{"compound": "PdSb2", "space_group": "Pa-3", "method": "r2SCAN", "atomic volume [Å³ per atom]": 23, "experiment": "volume = 22.51 Å³/atom (diffraction)"}
{"compound": "GaBP2", "space_group": "P3m1", "method": "PBEsol", "atomic volume [Å³ per atom]": 16}
{"compound": "CuLa2NiO5", "space_group": "C2/m", "method": "a learned potential, which relaxed it where DFT didn't", "V (MLIP-relaxed) [Å³ per atom]": 12.78, "formation energy of the structure optimised solely with a machine-learnt potential [eV per atom]": -2.498, "energy above hull (E_hull) from relaxation with only a machine learning interatomic potential [meV atom⁻¹]": 52}
{"compound": "HO2Rh", "space_group": "R3m", "method": "r2SCAN", "calculated min. direct gap [eV]": 1.88}
{"compound": "Au4BaCd2", "space_group": "I4/mmm", "system": "temperature: 800", "method": "PET-MAD", "mean linear thermal expansion coefficient from 300 to 800 K by molecular dynamics with a universal interatomic potential [×10⁻⁶ K⁻¹]": 27.0, "largest minus smallest linear CTE along the crystallographic axes (300 to 800 K, molecular dynamics with a foundation potential) [×10⁻⁶ K⁻¹]": 15.8}
{"compound": "LuNi4Sn", "space_group": "F-43m", "method": "r2SCAN", "calculated band gap [eV]": 0.0}
{"compound": "Heusler HfNi2Sn", "method": "MS2", "mean density of states in a window of roughly ±0.2 eV centred on E_F [states/eV per atom]": 0.505, "mean magnitude of the group velocity on the Fermi surface [10⁵ m/s]": 4.266}
{"compound": "hexagonal close-packed Sn", "system": "under an applied pressure of 4.5 GPa", "method": "PBE", "lowest zone-center optical phonon frequency (negative if imaginary) [cm^-1]": 33.86}
{"compound": "AgInPt2", "space_group": "I4/mmm", "method": "r2SCAN", "atomic volume [Å³ per atom]": 17}
{"compound": "AlGa5P6", "space_group": "Cm", "system": "shear strain of +1.5% between the [001] and [010] directions", "method": "HSE06@PBE", "calculated E_g^dir [eV]": 2.374}
{"compound": "cubic BaF2", "system": "-1% (111) biaxial strain", "method": "B3LYP", "calculated band gap [eV]": 9.1, "experiment": "unstrained BaF2 (Fm-3m): band gap = 10.59 eV"}
{"compound": "CLu2O2Pt", "space_group": "Immm", "method": "r2SCAN+rVV10, for the best-conducting or the mean polarisation", "photon energy at which the interband ε_2 reaches 1 for the best-conducting or the mean polarization [eV]": 2.52, "energy of the first plasmon for the polarisation of highest conductivity or averaged over polarisations [eV]": 3.33}